Calculations on MgHgSi2As4 in I-4 with G0W0 with spin-orbit coupling yield a calculated energy gap of 1.60 eV. Calculations on electrons in Ca6HfO8 in Fm-3m with HSE06+SOC yield a maximum power factor per unit relaxation time (PF/τ) at room temperature of 11 ×10¹⁰ W/(m K² s), a maximum power factor per unit relaxation time (PF/τ) at 600 K of 32 ×10¹⁰ W/(m K² s) and a maximum power factor per unit relaxation time (PF/τ) at 900 K of 59 ×10¹⁰ W/(m K² s). With r²SCAN+rVV10, we obtain for Rb$_3$Pa$_2$UAs$_6$ in C2/m a valence band edge splitting ΔE$_v$ between spin channels of 0.09 eV and a spin splitting between the conduction band edges of 0.42 eV. Calculations on Ni$_5$GeP in P4/mmm with r2SCAN meta-GGA yield an optical absorption per unit volume of a small spherical particle in water between 400 and 700 nm of 20 μm²/μm³ and an optical absorption per unit volume of a small spherical particle in water between 700 and 1350 nm of 3.8 μm²/μm³. With r2SCAN meta-GGA, we obtain for Ti$_2$GeSi$_3$ in C222$_1$ (at 300 K) a third- to second-order force ratio F$_3$/F$_2$ in percent at classical thermal displacements of 15, a percentage share of four-phonon interactions in the scattering of heat-conducting phonons of 4 and a percentage contribution of tunneling to thermal conductivity of 2. Calculations on a substitutional Sn impurity at the Al site ($\mathrm{Sn_{Al}}$) in Al$_7$BN$_8$ in Cm (site 4b at 0.34 0.24 0.17) with DD-RSH-CAM yield an emission bandwidth at room temperature for hole capture by a center of charge 0 of 0.79 eV. With r²SCAN with HSE06 band edges, we obtain for an O vacancy ($\mathrm{V_{O}}$) in ZnTi(BO$_3$)$_2$ in P2$_1$/c (site 4e at 0.06 0.67 0.9) (remark: further charges may be stable) a ZPL position for hole capture by a center of charge +1 of 3.46 eV, a relaxation energy for hole capture in charge state +1 of 0.57 eV, a mean phonon energy E$_{ph}$ for capture of a hole by the +1 charge state of 99 meV, a Huang–Rhys factor (lower bound) for hole capture in the +1 charge state of 5.8, a classical hole capture barrier from the configuration coordinate diagram (initial charge +1) of 3.63 eV and a PL peak position for radiative hole capture by the +1 charge state of 2.88 eV. With r²SCAN with HSE06 band edges, we obtain for an interstitial Pt atom ($\mathrm{Pt_{i}}$) in bixbyite Y$_2$O$_3$ (remark: further charges may be stable) a no. of unpaired electrons for defect charge +4 of 0.00, a no. of unpaired electrons for defect charge +3 of 1, a no. of unpaired electrons for defect charge +2 of 0.00, a no. of unpaired electrons for defect charge 0 of 0.00, a no. of unpaired electrons for defect charge -2 of 0.00 and a no. of unpaired electrons for defect charge -3 of 1. Calculations on alpha-La$_2$S$_3$ with DFT-LDA yield a unit-cell parameter a of 7.426 angstrom, a unit-cell parameter b of 4.092 angstrom and a unit-cell edge length c of 15.510 angstrom. Experiment gives La2S3 (Pnma) a = 7.66, b = 4.22, c = 15.95 Å (diffraction, on the paper's own axes). With r2SCAN meta-GGA, we obtain for SnGeO4 in I41md an average self-force constant of Sn of 473 N/m, an average self-force constant of Ge of 368 N/m and an average self-force constant of O of 267 N/m. Calculations on SrPo in Fm-3m (temperature: 300, mass of: Po, mass: 127.6) with Boltzmann equation in r²SCAN, with Po's mass set to 127.6 yield a coherence fraction κ$_C$/(κ$_P$ + κ$_C$) at room temperature from r2SCAN BTE calculations with one element's mass modified of 1.00 %, a 4-phonon to total scattering rate ratio τ$_{4ph}$⁻¹/τ$_{tot}$⁻¹ for heat-carrying modes with one element's mass rescaled (phonon BTE, r2SCAN, 300 K) of 18.0 %, a mean free path above which phonons carry half of the heat at room temperature (Boltzmann transport equation, r²SCAN, altered mass for one element) of 28.5 nm, a κ$_L$ along a at room temperature (BTE, r2SCAN, one element's mass modified) of 8.26 W m⁻¹ K⁻¹, a phonon thermal conductivity along the b axis at room temperature from r²SCAN Boltzmann transport calculations with the mass of one atomic species modified of 8.26 W m⁻¹ K⁻¹ and a κ$_L$ along c at room temperature (r2SCAN BTE, mass of one atomic species changed) of 8.26 W m⁻¹ K⁻¹. With r2SCAN meta-GGA, we obtain for CaPtAuAl$_2$ in I4mm a formation energy of -0.90 eV/atom. Calculations on Sr$_8$Sb$_5$I in I$\bar{4}$ with r²SCAN+rVV10 yield a hole effective mass in the ab plane of 0.57 m0 and an effective mass of holes in the c direction of 0.82 m0. With r2SCAN meta-GGA, we obtain for Nb$_5$Mo(110) in P4/mmm (9.2 Å film) a work function of 4.52 eV. With r2SCAN meta-GGA, we obtain for WCr3B2 in Fmm2 a CIE L* of 80, an a* coordinate in CIELAB color space of 1, a CIELAB b* (+ yellow, − blue) of 3 and a CIELAB chroma C* of 3. With r2SCAN meta-GGA, we obtain for BaPt2GeBi in P21/m a DOS at E$_F$ with SOC of 0.34 per eV per atom.